Calculated properties

| Compound | Symmetry | Case | Method | Calculated bandgap [eV] | experimental value |
|---|---|---|---|---|---|
| SZn | P6_3mc, No. 186 | - | HSE06 | 3.4 | SZn (phase not stated): band gap 3.6 eV (300 K) |
| GeKRbSSe2 | C2/m, No. 12 | - | HSE06 | 2.8 | - |
| AsRb2Tl | P2_1/m, No. 11 | - | r²SCAN+rVV10 | 0.7 | - |
| Mg2Si3 | Pnnm, No. 58 | - | HSEsol | 0.0 | - |
| B3Ba5NaO9Te | I4cm, No. 108 | - | HSE06 | 2.3 | - |
| CdO3Ti | R3c, No. 161 | - | GW (G₀W₀@HSE06) | 4.3 | CdO3Ti (Pnma): band gap 2.8 eV (powder, diffuse reflectance) |
| Br4CdCs2 | P2_1/c, No. 14 | - | HSE06 | 4.6 | - |
| Ag2O7P2Pb | P-1, No. 2 | - | HSE06 | 4.0 | - |
| BaZnOTe | Cmcm | - | HSE06 | 2.5 | - |
| Al4W3 | I4/mmm, No. 139 | at the lattice parameters of W3Si4 | r2SCAN | 0.0 | - |
| S4Sc2Zn | Fd-3m, No. 227 | - | TASK | 1.5 | band gap 2.07 eV (powder, diffuse reflectance) |
| Rb2TeSe4 | C2/m | - | HSE06 with spin-orbit coupling | 1.6 | - |
| AgAsSe | Pnma | - | r²SCAN+rVV10 | 0.0 | - |
| KCoUTe3 | Cmcm | - | HSE06 | 1.3 | - |
| La2MoO6 | I-42m, No. 121 | - | evGW0@r²SCAN | 6.0 | band gap 3.65 eV (powder, absorption edge from reflection spectrum) |
| GaInNa2Se4 | I-4, No. 82 | - | PBEsol | 1.5 | - |
| CuGaMgS4Sr | P3_1, No. 144 | - | r2SCAN | 2.3 | - |
| N4SiSr2Zn2 | Ccce, No. 68 | - | r2SCAN | 2.3 | - |
| γ-Ca3O8P2 | - | - | HSE06 | 7.5 | - |
| Br2CN2Sr2 | C2/m, No. 12 | - | HSE06 | 5.2 | - |
| SrCl4 | P-1 | - | r2SCAN | 3.1 | - |
| BaPtZn3 | Cmc2_1, No. 36 | - | HSE06 | 0.0 | - |
| Bi2GaO6 | P42/mnm | - | r2SCAN | 0.0 | - |
| Pd3PtSi8 | Pm-3m, No. 221 | - | HSE06 | 0.0 | - |